{"formula": "BaSn2S3", "sg": "No. 15", "xc": "r2SCAN+rVV10 shifted to the HSE06 gap", "calculated offset of the absorption onset above the band gap [eV]": 0.26, "E_onset (direct absorption, α = 10/μm) [eV]": 2.23, "direct absorption coefficient at 589 nm [per μm]": 7.2, "η_max of an ideal 0.5 μm thick solar cell (direct transitions only) [%]": 23.6}
{"formula": "Ta4W5Mo4", "sg": "No. 12", "xc": "r²SCAN", "ρλ product along the least favorable axis [×10⁻¹⁶ Ω m²]": 11.8}
{"formula": "zincblende zinc selenide", "case": "missing Se atom", "xc": "HSE06", "(2+/0) thermodynamic transition level above the valence band edge [eV]": 1.47, "(2+/0) thermodynamic transition level below the conduction band edge [eV]": 0.94}
{"formula": "Ba2RuNbO6", "sg": "No. 139", "xc": "PBEsol+DMFT", "largest paramagnetic-state d-shell local moment at long times [μB]": 0.840, "maximum short-time (τ = 0) d-shell moment [μB]": 1.404}
{"formula": "BaTeSe2", "sg": "No. 21", "xc": "r2SCAN+rVV10", "spectral reflectance R(λ) at 450 nm [%]": 32, "spectral reflectance R(λ) at 550 nm [%]": 34, "spectral reflectance R(λ) at 633 nm [%]": 36, "spectral reflectance R(λ) at 650 nm [%]": 37}
{"formula": "Ca2TiMoO6", "sg": "No. 2", "xc": "r2SCAN+U", "net spin moment [Bohr magnetons per atom]": 0.00}
{"formula": "TlCaPuBr6", "sg": "No. 163", "xc": "r2SCAN+rVV10", "formation energy [eV atom⁻¹]": -1.81}
{"formula": "V9O17", "sg": "No. 1", "xc": "HSE06", "calculated min. direct gap [eV]": 1.01}
{"formula": "YSeI", "sg": "No. 59", "case": "constrained to the YSI lattice", "xc": "HSE06+D3", "frequency of the lowest Γ-point optical mode (negative values denote imaginary frequencies) [cm-1]": 37.17}
{"formula": "CaAuZn2Ga", "sg": "No. 44", "xc": "r²SCAN", "average QTAIM atomic volume of Ca [Å3]": 14.3, "average QTAIM atomic volume of Au [Å3]": 28.2, "average QTAIM atomic volume of Zn [Å3]": 17.8, "average QTAIM atomic volume of Ga [Å3]": 18.8}
{"formula": "CoIrAsO6", "sg": "No. 163", "case": "300 K", "xc": "r2SCAN+U", "phonon thermal conductivity in the a direction inside one 100 nm grain [W/mK]": 7.0, "b-axis κ_ph within one 100 nm crystallite [W/mK]": 7.0, "single-grain lattice thermal conductivity κ_l (c axis, 100 nm grain) [W/mK]": 3.9}
{"formula": "pretulite (scandium phosphate)", "case": "Mn interstitial defect", "xc": "the study of a defect (r2SCAN, against HSE06's band edges)", "ΔE_f of the defect at midgap under optimal growth conditions for its formation [eV]": 2.66, "midgap interstitial formation energy E_form relative to the elemental phase [eV]": 2.25}
{"formula": "orthorhombic Y3Ge4(001) on a tetragonal BaSrTi2O6(100) [perovskite (110)] substrate", "xc": "r2SCAN+rVV10 with HSE06 band edges", "remark": "this method failed a lab check: a barrier's change between two metals on one substrate", "φ_Bn [eV]": 0.0378, "φ_Bp [eV]": 3.27}
{"formula": "zincblende cadmium sulfide", "case": "Cd interstitial, at the chemical potential limit most favorable to the defect", "xc": "r2SCAN with HSE06 band edges", "remark": "further charges may be stable", "defect formation energy with E_F halfway between the VBM and CBM [eV]": 0.60}
{"formula": "stannite copper cadmium germanium selenide", "xc": "PET-OMAD-S (machine-learned potential)", "remark": "without LO-TO splitting", "top zone-centre optical mode [cm-1]": 258, "observed": "Cu2CdGeSe4 (Pmn21): highest zone-centre phonon 277 cm⁻¹ (powder, 295 K, micro-Raman)"}
{"formula": "PbZnIn2O6", "sg": "R3", "xc": "r²SCAN", "occupation n_5s per In atom": 0.6, "In 5s-band center vs. VBM (occupied states) [eV]": -4.59, "occupation n_5p per In atom": 0.7, "In 5p-band center vs. VBM (occupied states) [eV]": -2.89, "occupation n_2p per O atom": 5.0, "O 2p-band center vs. VBM (occupied states) [eV]": -1.97}